Calculated properties

* zincblende CdSe (F-43m), at 2 GPa: Stillinger-Weber (force field) volume 26.7 Å³ per atom [expt.: CdSe (P63mc) at ambient pressure: volume 28.05 Å³/atom (diffraction)]